DFT (r2SCAN) predicts that CuCrRhSe4 (Imma) has a magnetic moment of 0.34 μB per atom. As measured, CuCrRhSe4 (spinel, Fd-3m) has a saturation moment per atom of 0.3 μB.

DFT (r2SCAN) predicts that La6ZnGe (I4/mmm) has a width of hyperbolic range of 0.00 eV and a mean interband ε2 from 800 to 2500 nm of 61.

DFT (r2SCAN) predicts that YbAl2S4 (Cccm) (T = 600 K) has a lattice thermal conductivity (a) of 3.0 W/(m K), a lattice thermal conductivity (b) of 0.83 W/(m K) and a lattice thermal conductivity (c) of 0.83 W/(m K).

r2SCAN+rVV10 predicts that La2YScTe4 (P2/m) has a states at the Fermi level per eV per atom of its element (La 5d) of 0.93, a states at the Fermi level per eV per atom of its element (La 4f) of 0.24, a states at the Fermi level per eV per atom of its element (Y 4d) of 0.78, a states at the Fermi level per eV per atom of its element (Sc 3d) of 1.35, a states at the Fermi level per eV per atom of its element (Te 5s) of 0.006 and a states at the Fermi level per eV per atom of its element (Te 5p) of 0.073.

DFT-PBEsol predicts that Sr3CaSO3 (Pm-3m) has a formation energy of -2.41 eV per atom.

r2SCAN+rVV10 predicts that K3ScCl6 (P21/c) has a volume of 27.3 Å³ per atom.

r2SCAN + SOC predicts that LuAg3Cl6 (R-3) has a valence spin splitting of 0.00 meV, a valence spin splitting coefficient α of 0.00 eV Å, a conduction spin splitting of 0.00 meV and a conduction spin splitting coefficient α of 0.00 eV Å.

DFT (r2SCAN) predicts that Ti5Sn3Si (P63/mcm) has a field gradient Vzz (Sn) of -12.6 ×10²¹ V/m², a field gradient's asymmetry (Sn) of 0.53, a field gradient Vzz (Si) of 3.53 ×10²¹ V/m² and a field gradient's asymmetry (Si) of 0.00.

hybrid DFT (HSE06) predicts that SrScAgTe3 (Cmcm) (remark: without LO-TO splitting) has a highest zone-center phonon of 217 cm⁻¹.

DFT (r2SCAN) gives In2Ga4NP4As (P1) a density of 4.865 g/cm³, a mean distance to the nearest neighbour of 2.232 Å, a lattice constant a of 6.652 Å, a lattice constant b of 6.670 Å, a lattice constant c of 7.430 Å and a mean distance from In to its nearest neighbour of 2.232 Å.

r2SCAN+rVV10 gives Tl2PbHfS4 (C2/c) an elastic constant (C11) of 82.3 GPa, an elastic constant (C12) of 25.9 GPa, an elastic constant (C13) of 35.2 GPa, an elastic constant (C22) of 91.4 GPa, an elastic constant (C23) of 38.1 GPa and an elastic constant (C33) of 71.5 GPa.

DFT (r2SCAN) gives MgGa4S7 (Pmn21) a field gradient Vzz (Mg) of -0.45 ×10²¹ V/m², a field gradient's asymmetry (Mg) of 0.34, a quadrupole coupling size (Mg) of 2.18 MHz and a highest NQR line (Mg) of 0.641 MHz.

r2SCAN+rVV10 predicts that Ac2NI2Cl (Ibam) (at 300 K) has a median speed (heat carriers along the worst direction) of 1.0 km/s and a median lifetime (heat carriers along the worst direction) of 11 ps.

DFT (r2SCAN) predicts that Y2Mn3FeSi4 (P-4m2) has a nearest neighbours (Fe–Si) of 2.40 Å, a nearest neighbours (Mn–Si) of 2.40 Å, a nearest neighbours (Si–Si) of 2.41 Å and a nearest neighbours (Y–Si) of 3.04 Å.

r2SCAN + SOC gives BaB12H12 (P31c) a valence spin splitting of 0.00 meV and a conduction spin splitting of 0.00 meV.

DFT (r2SCAN) predicts that Ca12AuZn6 (Im-3) has a net spin moment (with spin-orbit coupling) of 0.18 μB per formula unit.

r2SCAN with HSE06 band edges gives interstitial O in wolframite-type MgWO4 (P2/c) a unpaired electrons (charge +2) of 0.00, a unpaired electrons (charge +1) of 1, a unpaired electrons (charge 0) of 0.00 and a unpaired electrons (charge -2) of 0.00.

DFT (r2SCAN) predicts that CuMgO2 (I41/amd) (T = 600 K) has a cubic forces at classical thermal displacements percent of harmonic of 24, a four phonon percent of heat carrying phonons scattering of 20 and a tunnelling percent of conductivity of 9.

PET-OMAD-S (machine-learned potential) gives Zr4PtGa (I422) a lowest optical phonon at the zone centre (negative if imaginary) of 80.78 cm⁻¹.

r2SCAN+rVV10 gives rocksalt DySb a states at Fermi level with spin-orbit coupling of 0.12 per eV per atom.

DFT (r2SCAN) predicts that kesterite Ag2ZnSiSe4 has a gap slope with pressure of 52.9 meV/GPa, a calculated gap slope with log volume of -3.05 eV, a calculated least direct gap slope with log volume of -2.89 eV and a hydrostatic bulk modulus of 57.6 GPa.

DFT (r2SCAN) gives Sc2MgAu6 (C2/m) a quadrupole coupling size (Mg) of 1.72 MHz and a highest NQR line (Mg) of 0.465 MHz.

DFT (r2SCAN) predicts that Th3Pd2Si4 (C2/m) has a calculated band gap of 0.00 eV.

DFT (r2SCAN) predicts that ZnTeO4 (C2/c) has a formation energy of -1.17 eV per atom.

r2SCAN+U gives Ni3Cr2O8 (C2221) (at 300 K) a lattice thermal conductivity within one 100 nm grain (a) of 6.2 W/(m K), a lattice thermal conductivity within one 100 nm grain (b) of 4.7 W/(m K) and a lattice thermal conductivity within one 100 nm grain (c) of 6.5 W/(m K).

SevenNet-l3i5 (machine-learned potential) gives NbVW (I4mm) (remark: without LO-TO splitting) a highest zone-center phonon of 197 cm⁻¹.

DFT (r2SCAN) gives SrNi2B2C (I4/mmm) (remark: metallic, and in good metals electrons carry most of the heat) a bulk over shear modulus of 2.08, a longitudinal sound speed of 6.57 km/s, a transverse sound speed of 3.55 km/s, a mean sound speed of 3.97 km/s, a Debye temperature of 522 K and a minimum lattice thermal conductivity of 1.5 W/(m K).

DFT (r2SCAN) gives Ba2Zn2ClF7 (P21/m) a gap slope with pressure of 42.8 meV/GPa, a calculated gap slope with log volume of -2.76 eV, a calculated least direct gap slope with log volume of -2.83 eV and a hydrostatic bulk modulus of 64.5 GPa.

r2SCAN+rVV10 gives Y2IrTe (R3m) an interband ε2 (0.5 eV) of 0.00, an interband ε2 (0.75 eV) of 1.0, an interband ε2 (1 eV) of 7.0, an interband ε2 (1.25 eV) of 14, an interband ε2 (1.5 eV) of 14 and an interband ε2 (2 eV) of 9.7.

DFT (r2SCAN) predicts that aluminate sodalite Ca4Al6WO16 (I-43m) has a volume of 15.2 Å³ per atom. Measurements on it find a volume of 14.85 Å³/atom (diffraction).

hybrid DFT (HSE06) predicts that hexagonal Ta2N (P-31m) has a volume of 13.2 Å³ per atom.

r2SCAN+U predicts that LaMoO3 (Pnma) (temperature: 300) has a share of the heat-carrying phonons' scattering that is by four-phonon collisions at 300 K by the Boltzmann equation in r2SCAN+U of 7.5 % and a free path beyond which half of the heat is carried at 300 K by the Boltzmann equation in r2SCAN+U of 50.1 nm.